Calculations on BaRhIn<sub>3</sub>Sn in Pmma with HSE06 yield a calculated band gap of 0.00 eV.

Calculations on BaAuP in I-4m2 (on the lattice of SrAuP) with HSE06 yield a calculated band gap of 0.00 eV.

Calculations on the (11-20) surface of RuCo3 in P-6m2 (7.7 Å film) with HISS yield a calculated band gap of 0.00 eV.

With HSE06, we obtain for SrPdSb in P-6m2 (+1% uniaxial strain along [1-100]) a calculated band gap of 0.00 eV.

Calculations on Cu2HgSiS4 in Pmn21 with GW (G0W0 from PBE) yield a calculated band gap of 1.15 eV.

Calculations on AlGaB4 in C2/m with PBEsol yield a calculated band gap of 0.00 eV.

With ωB97X, we obtain for ordered GeSe<sub>0.5</sub>S<sub>0.5</sub> in Cm a calculated band gap of 3.54 eV. Measurements on GeSe0.5S0.5 (alloy, Pnma) find a band gap of 1.28 eV (optical absorption).

Calculations on Rb<sub>2</sub>VF<sub>4</sub> in I4/mmm with PBEsol+DMFT yield a calculated band gap of 4.07 eV.

With HSE06, we obtain for BiCoVO5 in P-1 a calculated band gap of 3.46 eV.

Calculations on Pt<sub>3</sub>Se<sub>2</sub> in R32 with HSE06 yield a calculated band gap of 0.00 eV.

Calculations on ordered PbS<sub>0.2</sub>Se<sub>0.8</sub> in R3m with GW (G0W0 from r2SCAN) yield a calculated band gap of 1.28 eV.

With HSE06, we obtain for SrAg<sub>2</sub>Ga in R-3m (-0.8% uniaxial strain along [1-100]) a calculated band gap of 0.00 eV.

With r2SCAN+rVV10, we obtain for C<sub>16</sub>H<sub>19</sub>ClFN in P-1 a calculated band gap of 4.20 eV.

Calculations on C<sub>7</sub>H<sub>9</sub>FO<sub>2</sub> in C2/c with HSE06 yield a calculated band gap of 3.57 eV.

With HSE06, we obtain for NdNaFr2Br6 in Fm-3m (remark: 4f levels left out) a calculated band gap of 5.31 eV.

With HSE06, we obtain for Sr2HgAsP in Cmc21 a calculated band gap of 0.84 eV.

With r2SCAN, we obtain for Ba<sub>3</sub>SiSe<sub>5</sub> in I4/mcm a calculated band gap of 2.05 eV. Measurements on Ba3SiSe5 (orthorhombic, Pnma) find a band gap of 2.58 eV.

Calculations on ordered Zn<sub>0.5</sub>Hg<sub>0.5</sub>S in P2<sub>1</sub>/m (on the lattice of CdHgS2) with r2SCAN+rVV10 yield a calculated band gap of 1.20 eV.

With HSE06, we obtain for PtCuAu in I4mm a calculated band gap of 0.00 eV.

With r2SCAN0, we obtain for SrO<sub>2</sub> (strontium dioxide) in I4/mmm a calculated band gap of 5.63 eV.

Calculations on Na<sub>2</sub>HgZrSe<sub>4</sub> in P2/m with HSE06 yield a calculated band gap of 0.89 eV.

Calculations on Tl<sub>3</sub>Mn<sub>2</sub>VTe<sub>6</sub> in C2/m with HSE06 yield a calculated band gap of 0.00 eV.

With DD-r2SCANH, we obtain for CsIO<sub>3</sub> (caesium iodate) in R3m a calculated band gap of 5.69 eV. As measured, it has a band gap of 4.2 eV (powder).

With AM05, we obtain for InGa<sub>2</sub>BSb<sub>3</sub>P in Cm (+2% biaxial strain in the (010) plane) a calculated band gap of 0.00 eV.